| Compound | Symmetry | Case | Functional | Result | lab value |
|---|---|---|---|---|---|
| Cu₃Ag | C2/m, #12 | - | r²SCAN | distance to the convex hull 88 meV atom⁻¹; cohesive energy (E_coh) 3.55 eV atom⁻¹; DOS at the Fermi level 0.29 per eV per atom; unenhanced Sommerfeld coefficient γ 2.76 mJ/(mol K²); D_calc 9.57 g/cc | - |
| ScFeSi | Pnma | - | r²SCAN | distance to the convex hull 0.0 meV atom⁻¹; cohesive energy (E_coh) 5.06 eV atom⁻¹; DOS at the Fermi level 0.41 per eV per atom; unenhanced Sommerfeld coefficient γ 2.91 mJ/(mol K²); D_calc 4.64 g/cc | - |
| Sr₄Mg₆F₁₉ | I23, #197 | - | r²SCAN | distance to the convex hull 93 meV atom⁻¹; cohesive energy (E_coh) 5.02 eV atom⁻¹; DOS at the Fermi level 0.07 per eV per atom; unenhanced Sommerfeld coefficient γ 4.6 mJ/(mol K²); D_calc 3.71 g/cc | - |
| HfMoGe₂ | Imm2, #44 | - | PBEsol+DMFT | electronic specific-heat coefficient γ 9.732 mJ/(mol K²) | - |
| A15 Nb₃Te | - | - | PBEsol+DMFT | electronic specific-heat coefficient γ 5.612 mJ/(mol K²) | - |
| La₅Zn₂Ga | I4/mcm, #140 | - | r²SCAN | distance to the convex hull 31 meV atom⁻¹; cohesive energy (E_coh) 3.51 eV atom⁻¹; DOS at the Fermi level 0.88 per eV per atom; unenhanced Sommerfeld coefficient γ 16.64 mJ/(mol K²); D_calc 6.25 g/cc | - |
| BaMg₃Au₂ | P6/mmm, #191 | - | r²SCAN | distance to the convex hull 19 meV atom⁻¹; cohesive energy (E_coh) 2.89 eV atom⁻¹; DOS at the Fermi level 0.47 per eV per atom; unenhanced Sommerfeld coefficient γ 6.60 mJ/(mol K²); D_calc 6.85 g/cc; E_form (SOC) -0.562 eV atom⁻¹ | - |
| NbSiSe | P4/nmm, #129 | - | PBEsol+DMFT | electronic specific-heat coefficient γ 3.300 mJ/(mol K²) | - |
| AgLaF4 | P4/mmm | - | r²SCAN | S at 298.15 K 189.30 J/(mol K) | - |
| Ti₂Ru₅GaB₂ | P4/mbm, #127 | - | r²SCAN | distance to the convex hull 0.0 meV atom⁻¹; cohesive energy (E_coh) 6.23 eV atom⁻¹; DOS at the Fermi level 0.53 per eV per atom; unenhanced Sommerfeld coefficient γ 12.5 mJ/(mol K²); D_calc 9.23 g/cc | - |
| La3CoAl3Sn2 | P-62m | - | r²SCAN | distance to the convex hull 121 meV atom⁻¹; cohesive energy (E_coh) 4.35 eV atom⁻¹; DOS at the Fermi level 0.41 per eV per atom; unenhanced Sommerfeld coefficient γ 8.73 mJ/(mol K²); D_calc 5.96 g/cc; E_form (SOC) -0.594 eV atom⁻¹ | - |
| Fe₂Ni₆Au | C2/m, #12 | - | r²SCAN | distance to the convex hull 93 meV atom⁻¹; cohesive energy (E_coh) 4.54 eV atom⁻¹; DOS at the Fermi level 0.75 per eV per atom; unenhanced Sommerfeld coefficient γ 15.84 mJ/(mol K²); D_calc 10.48 g/cc; E_form (SOC) -0.031 eV atom⁻¹ | - |
| NbW₆Mo₅ | Immm, #71 | - | r²SCAN | distance to the convex hull 19 meV atom⁻¹; cohesive energy (E_coh) 6.89 eV atom⁻¹; DOS at the Fermi level 0.41 per eV per atom; unenhanced Sommerfeld coefficient γ 11.5 mJ/(mol K²); D_calc 14.56 g/cc; E_form (SOC) -0.016 eV atom⁻¹ | - |
| V₂S₃ | P1̄, #2 | - | r²SCAN | vibrational entropy at 50 K 7.0 J/(mol K); vibrational entropy at 100 K 30.5 J/(mol K); vibrational entropy at 200 K 83.0 J/(mol K); vibrational entropy at 298 K 124.5 J/(mol K); vibrational entropy at 600 K 206.0 J/(mol K); vibrational entropy at 1000 K 268.5 J/(mol K) | - |
| Mg₅Au₂Ga | Pbam, #55 | - | r²SCAN | distance to the convex hull 39 meV atom⁻¹; cohesive energy (E_coh) 2.67 eV atom⁻¹; DOS at the Fermi level 0.24 per eV per atom; unenhanced Sommerfeld coefficient γ 4.56 mJ/(mol K²); D_calc 6.56 g/cc; E_form (SOC) -0.396 eV atom⁻¹ | - |
| Mg₃Ag₄Ga | R3̄m, #166 | - | r²SCAN | distance to the convex hull 8 meV atom⁻¹; cohesive energy (E_coh) 2.59 eV atom⁻¹; DOS at the Fermi level 0.24 per eV per atom; unenhanced Sommerfeld coefficient γ 4.48 mJ/(mol K²); D_calc 6.82 g/cc | - |
| Pr2ZnNiO6 | P21/c | element: Ni | r²SCAN, harmonic, at constant volume | constant-volume heat capacity at 298 K (r2SCAN, harmonic approximation) 198 J/(mol K) | - |
| La₂Ga₂Sn | Cmcm, #63 | - | r²SCAN | distance to the convex hull 20 meV atom⁻¹; cohesive energy (E_coh) 4.20 eV atom⁻¹; DOS at the Fermi level 0.35 per eV per atom; unenhanced Sommerfeld coefficient γ 4.20 mJ/(mol K²); D_calc 6.56 g/cc; E_form (SOC) -0.842 eV atom⁻¹ | - |
| Ag₄In₅ | C2/m, #12 | - | r²SCAN | distance to the convex hull 74 meV atom⁻¹; cohesive energy (E_coh) 2.60 eV atom⁻¹; DOS at the Fermi level 0.34 per eV per atom; unenhanced Sommerfeld coefficient γ 7.20 mJ/(mol K²); D_calc 8.40 g/cc | - |
| Sc₆CAs₂ | P2₁/c, #14 | - | r²SCAN | distance to the convex hull 1 meV atom⁻¹; cohesive energy (E_coh) 5.10 eV atom⁻¹; DOS at the Fermi level 0.57 per eV per atom; unenhanced Sommerfeld coefficient γ 11.97 mJ/(mol K²); D_calc 4.08 g/cc | - |
| Sc3SbSe2 | C2/c | - | a learned potential, quasi-harmonic to first order, at constant pressure, without any electrons' part, on a structure that the potential relaxed and DFT didn't | MLIP-predicted specific heat at constant pressure at 300 K 144.6 J/(mol K) | - |
| rock-salt ZnO | Fm3̄m, #225 | - | LDA | average linear CTE at 300 K 12.51 ×10⁻⁶ K⁻¹; Grüneisen parameter at 300 K 2.082; C_p at 300 K 43.58 J/(mol K); S at 298.15 K 46.42 J/(mol K) | ZnO (Fm-3m): linear thermal expansion coefficient 15.9 10⁻⁶/K (nanostructure, 298 K, X-ray powder diffraction); ZnO (wurtzite, P63mc): Grüneisen parameter 0.801 (298 K, thermodynamic, from expansion, bulk modulus and heat capacity); ZnO (zincite, P63mc): heat capacity 40.25 J/(mol K) (298 K), standard entropy 43.64 J/(mol K) (298 K) |
| MnTiO₃-II | - | - | r²SCAN+U | constant-volume heat capacity at 50 K 9.5 J/(mol K); constant-volume heat capacity at 100 K 36.0 J/(mol K); constant-volume heat capacity at 200 K 76.5 J/(mol K); constant-volume heat capacity at 298 K 96.5 J/(mol K); constant-volume heat capacity at 600 K 116.0 J/(mol K); constant-volume heat capacity at 1000 K 121.5 J/(mol K) | MnTiO3 (R-3): heat capacity 99.82 J/(mol K) (298 K) |
| Y₂MnO₄(AsO₄) | I4̄m2, #119 | - | r²SCAN+U | constant-volume heat capacity at 50 K 31 J/(mol K); constant-volume heat capacity at 100 K 97 J/(mol K); constant-volume heat capacity at 200 K 180 J/(mol K); constant-volume heat capacity at 298 K 222 J/(mol K); constant-volume heat capacity at 600 K 272 J/(mol K); constant-volume heat capacity at 1000 K 289 J/(mol K) | - |
| NiO | Fm3̄m, #225 | - | PBEsol, harmonic, at constant volume | vibrational heat capacity at 298 K from PBEsol harmonic phonon calculations 42.4 J/(mol K) | heat capacity 44.31 J/(mol K) (298 K) |
| AgAsF6 | R-3 | - | r²SCAN | vibrational entropy at 50 K 51.2 J/(mol K); vibrational entropy at 100 K 98.4 J/(mol K); vibrational entropy at 200 K 172.8 J/(mol K); vibrational entropy at 298 K 231.2 J/(mol K); vibrational entropy at 600 K 353.6 J/(mol K); vibrational entropy at 1000 K 451.2 J/(mol K) | - |
| HfCo6As4 | P-6m2 | - | r²SCAN | distance to the convex hull 75 meV atom⁻¹; cohesive energy (E_coh) 4.46 eV atom⁻¹; DOS at the Fermi level 0.32 per eV per atom; unenhanced Sommerfeld coefficient γ 8.4 mJ/(mol K²); D_calc 9.71 g/cc; E_form (SOC) -0.260 eV atom⁻¹ | - |
| B₂CS | I4̄2d, #122 | - | PBEsol | S at 298.15 K 29.080 J/(mol K) | - |
| Mg(VO)₂(PO₄)₂ | P2₁/c, #14 | - | r²SCAN+U | vibrational entropy at 50 K 8 J/(mol K); vibrational entropy at 100 K 42 J/(mol K); vibrational entropy at 200 K 134 J/(mol K); vibrational entropy at 298 K 218 J/(mol K); vibrational entropy at 600 K 418 J/(mol K); vibrational entropy at 1000 K 592 J/(mol K) | - |
| AgSc₂Se₄ | Fd3̄m, #227 | - | r²SCAN+rVV10 | distance to the convex hull 71 meV atom⁻¹; cohesive energy (E_coh) 4.57 eV atom⁻¹; DOS at the Fermi level 0.37 per eV per atom; unenhanced Sommerfeld coefficient γ 6.09 mJ/(mol K²); D_calc 4.96 g/cc | - |
| Co₂PtCu | P4mm, #99 | - | PBEsol+DMFT | electronic specific-heat coefficient γ 81.40 mJ/(mol K²) | - |
| Eu₃BeO₅ | Pnma, #62 | - | r²SCAN | distance to the convex hull 0.0 meV atom⁻¹; cohesive energy (E_coh) 5.91 eV atom⁻¹; DOS at the Fermi level 1.23 per eV per atom; unenhanced Sommerfeld coefficient γ 26.01 mJ/(mol K²); D_calc 8.24 g/cc | - |